Calculated properties

formula  symmetry  system  method  calculated energy gap [eV]  experiment
Cs3KRb2O6  Imm2  +2.4% biaxial strain in the (001) plane, other dimensions held  HSE  3.02  -
Ba2O5Sc2  Pbam  -  HSE  4.19  -
Ir4Lu5Si10  P4/mbm  -  r²SCAN  0.00  band gap = 0 eV (a metal, no gap)
ZnWO4  P2/c  -  GW (G0W0 from r²SCAN)  4.58  -